As measured, TlBiS2 (R-3m) has a volume of 26.59 Å³/atom (295 K, diffraction).
Task: estimate the PET-OMAD-S (machine-learned potential) result for TlBiS2 (space group R-3m).
Answer: volume per atom 26 Å³ per atom

Q: What does r²SCAN give for wurtzite BeSe?
A: The volume per atom is 17 Å³ per atom.

Q: What does GGA-PBEsol give for Ni2Ti3 (space group P-3m1)?
A: The volume per atom is 15 Å³ per atom.

Task: estimate the r²SCAN+rVV10 result for YLaO2I2 (space group P4mm).
Answer: volume per atom 25 Å³ per atom

Task: estimate the GGA-PBE result for Zr2Ir7Ge (space group I4/mmm).
Answer: volume per atom 16 Å³ per atom

Task: estimate the r²SCAN result for Ga2ZnS4 (space group I-42m).
Answer: volume per atom 21 Å³ per atom

Experimentally, unstrained C (Fd-3m) has a volume of 5.67 Å³/atom (313 K, diffraction).
Task: estimate the PET-OMAD-S (machine-learned potential) result for diamond (C) (+0.8% [001] uniaxial strain).
Answer: volume per atom 6 Å³ per atom

Experimentally, VOCl (Pmmn) has a volume of 16.44 Å³/atom (diffraction).
Q: What does r²SCAN+U give for VOCl (space group Pmmn)?
A: The volume per atom is 17 Å³ per atom.